Computed values

We ran DFT-PBEsol on PtAlSn (No. 216) (remark: without LO-TO splitting) and found that its highest-frequency Γ mode without LO–TO splitting is 223 cm^-1.

When C₇H₇CoNO₆ (No. 15) is calculated with r2SCAN+rVV10 (remark: without LO-TO splitting), the highest-frequency Γ mode without LO–TO splitting is 3441 cm^-1.

When MgTaIrZn (F-43m) is calculated with optPBE-vdW (remark: without LO-TO splitting), the highest-frequency Γ mode without LO–TO splitting is 294 cm^-1.

We ran DFT-r2SCAN on SrCa3S4 (P4/mmm) (-1.5% uniaxial strain along [110]) (remark: without LO-TO splitting) and found that its highest-frequency Γ mode without LO–TO splitting is 289 cm^-1.

We ran DFT-PBEsol on Mg6BeSe3Te4 (R3m) (remark: without LO-TO splitting) and found that its highest-frequency Γ mode without LO–TO splitting is 506 cm^-1.

When Sn₃PbSi₂ (No. 44) is calculated with PET-OMAD-S (machine-learned potential) (remark: without LO-TO splitting), the highest-frequency Γ mode without LO–TO splitting is 315 cm^-1.

When unstrained InSb (zinc blende, F-43m) is measured, the highest zone-centre phonon is 180 cm⁻¹ (Raman spectroscopy). When wurtzite InSb (P63mc) (+1.8% shear strain between [1-100] and [0001]) is calculated with DFT-PBEsol (remark: without LO-TO splitting), the highest-frequency Γ mode without LO–TO splitting is 175 cm^-1.

When CsTa(PO₄)₂ (No. 12) is calculated with DFT-r2SCAN (remark: without LO-TO splitting), the highest-frequency Γ mode without LO–TO splitting is 1291 cm^-1.

When AlB5P5As (Pm) (+2% uniaxial strain along [010], other dimensions held) is calculated with PET-OMat-S (machine-learned potential) (remark: without LO-TO splitting), the highest-frequency Γ mode without LO–TO splitting is 738 cm^-1.

When KGaSi (P-6m2) is calculated with DFT-PBEsol (remark: without LO-TO splitting), the highest-frequency Γ mode without LO–TO splitting is 372 cm^-1.

When BaYGa₃O₇ (No. 35) is calculated with DFT-r2SCAN (remark: has imaginary modes; without LO-TO splitting), the highest-frequency Γ mode without LO–TO splitting is 812 cm^-1.

We ran DFT-r2SCAN on LaLuMn₂Al₆ (No. 225) (remark: without LO-TO splitting) and found that its highest-frequency Γ mode without LO–TO splitting is 519 cm^-1.

Experimentally, unstrained GeO2 (rutile, P42/mnm) has a highest zone-centre phonon of 870 cm⁻¹ (B2g Raman). We ran vdW-DF-C09 on rutile GeO₂ (No. 136) (shear strain of +4.5% between the [001] and [110] directions) (remark: without LO-TO splitting) and found that its highest-frequency Γ mode without LO–TO splitting is 812 cm^-1.

When FeB4O7 (Cmcm) is calculated with r2SCAN+U (remark: without LO-TO splitting), the highest-frequency Γ mode without LO–TO splitting is 1189 cm^-1.

We ran DFT-r2SCAN on TlScTe₂ (No. 160) (remark: without LO-TO splitting) and found that its highest-frequency Γ mode without LO–TO splitting is 236 cm^-1.

When CuGa2AsS2 (I-4m2) is calculated with PBEsol+D3(BJ) (remark: without LO-TO splitting), the highest-frequency Γ mode without LO–TO splitting is 364 cm^-1.

We ran HSE06+D3 on COSe (No. 160) (remark: without LO-TO splitting) and found that its highest-frequency Γ mode without LO–TO splitting is 2067 cm^-1.

We ran r2SCANh on HPC-Bi₂O₃ (remark: without LO-TO splitting) and found that its highest-frequency Γ mode without LO–TO splitting is 564 cm^-1.

When Nb3CrMo4 (P4/mmm) is calculated with DFT-PBEsol (remark: without LO-TO splitting), the highest-frequency Γ mode without LO–TO splitting is 303 cm^-1.

Measurements on unstrained ZnAl2O4 (Fd-3m) find a highest zone-centre phonon of 758 cm⁻¹ (single crystal, Raman). We ran DFT-HSE06 on ZnAl₂O₄ spinel (No. 227) (-1.5% strain applied along the [110] axis) (remark: without LO-TO splitting) and found that its highest-frequency Γ mode without LO–TO splitting is 791 cm^-1.

When orthorhombic NaTaO₃ (No. 62) is calculated with DFT-r2SCAN (remark: without LO-TO splitting), the highest-frequency Γ mode without LO–TO splitting is 948 cm^-1.

When KRb₃Sr₄Bi₄ (No. 107) (under biaxial strain of +3.6% in the (001) plane) is calculated with DFT-PBEsol (remark: without LO-TO splitting), the highest-frequency Γ mode without LO–TO splitting is 138 cm^-1.

We ran PET-OMat-S+D3(BJ) (machine-learned potential) on HfSnSSe₃ (No. 8) (remark: without LO-TO splitting) and found that its highest-frequency Γ mode without LO–TO splitting is 286 cm^-1.

When MnNi5 (Cmmm) (+2.25% shear strain between [100] and [010]) is calculated with MEAM (force field) (remark: without LO-TO splitting), the highest-frequency Γ mode without LO–TO splitting is 317 cm^-1.

When InGa₃As₂P₂ (No. 38) is calculated with DFT-PBEsol (remark: without LO-TO splitting), the highest-frequency Γ mode without LO–TO splitting is 338 cm^-1.

In the lab, BS (rhombohedral layered r-BS, R-3m) shows a highest zone-centre phonon of 1041 cm⁻¹ (powder, Raman scattering). We ran r2SCAN+rVV10 on BS (No. 164) (remark: without LO-TO splitting) and found that its highest-frequency Γ mode without LO–TO splitting is 1045 cm^-1.

We ran DFT-r2SCAN on Sr₄Zr₃O₁₀ (No. 139) (remark: has imaginary modes; without LO-TO splitting) and found that its highest-frequency Γ mode without LO–TO splitting is 762 cm^-1.

We ran r2SCAN+rVV10 on Ag₂HgSnTe₃S (No. 8) (remark: without LO-TO splitting) and found that its highest-frequency Γ mode without LO–TO splitting is 307 cm^-1.

Experimentally, Si0.5Ge0.5 (diamond-type random alloy, Fd-3m) has a highest zone-centre phonon of 490 cm⁻¹ (film, 300 K, Raman scattering). When ordered Si₀.₅Ge₀.₅ (No. 187) (shear strain of +2.4% between the [0001] and [112̄0] directions) is calculated with DFT-r2SCAN (remark: without LO-TO splitting), the highest-frequency Γ mode without LO–TO splitting is 467 cm^-1.

We ran DFT-r2SCAN on L12 Pt₃Pb (No. 221) (remark: without LO-TO splitting) and found that its highest-frequency Γ mode without LO–TO splitting is 150 cm^-1.

We ran DFT-PBEsol on SnSiO4 (Cmmm) (remark: without LO-TO splitting) and found that its highest-frequency Γ mode without LO–TO splitting is 826 cm^-1.

When LuSbO₄ (No. 13) (lattice fixed to that of LuBiO₄) is calculated with DFT-PBEsol (remark: without LO-TO splitting), the highest-frequency Γ mode without LO–TO splitting is 670 cm^-1.